When C6H12N6O8Pt (P21/c) is measured, the volume is 9.73 Å³/atom (296 K, diffraction). Calculations on C6H12N6O8Pt (P21/c) with r2SCAN+rVV10 yield a volume per atom of 9.0 A^3/atom.
With r2SCAN+SOC, we obtain for SrIn2I4 (#12) (at 4 gigapascals) a volume per atom of 34.8 A^3/atom.
Calculations on InAl2NAs2 (#156) with PET-OMat-S (machine-learned potential) yield a volume per atom of 20.7 A^3/atom.
Calculations on V2Te3 (P-1) with r²SCAN yield a volume per atom of 25.3 A^3/atom.
Calculations on ZrSn2S5Se (P3m1) (+1.6% biaxial strain in the (0001) plane) with SCAN+rVV10 yield a volume per atom of 24.0 A^3/atom.
With r²SCAN, we obtain for Sc4In2O9 (#147) a volume per atom of 12.3 A^3/atom.
Calculations on Au3Zn2Al (#65) with r²SCAN yield a volume per atom of 15.7 A^3/atom.
Calculations on La6Bi2AsSe3 (#12) with r2SCAN+rVV10 yield a volume per atom of 31.0 A^3/atom.
With r²SCAN, we obtain for La3Ni2Ga2 (#57) a volume per atom of 22.4 A^3/atom.
Measurements on unstrained Ca3SnO (Pm-3m) find a volume of 22.59 Å³/atom (diffraction). With PBEsol+D3(BJ), we obtain for antiperovskite Ca3SnO (+1.5% (110) biaxial strain) a volume per atom of 21.3 A^3/atom.
Calculations on ordered Ga0.5Al1.5PBi (#160) with GGA-PBEsol yield a volume per atom of 25.7 A^3/atom.
Calculations on ScCrRh2 (P4/mmm) with r²SCAN yield a volume per atom of 15.2 A^3/atom.
Experiment gives C52H46O4 (P-1) a volume of 9.51 Å³/atom (100 K, diffraction). With rVV10, we obtain for C52H46O4 (P-1) a volume per atom of 9.1 A^3/atom.
Calculations on NaHS (P21/m) with GGA-PBEsol yield a volume per atom of 16.6 A^3/atom.
With r2SCAN+rVV10, we obtain for K2NaSnCl5 (#36) a volume per atom of 28.3 A^3/atom.
Calculations on ScAuSe2 (#166) with r²SCAN yield a volume per atom of 21.8 A^3/atom.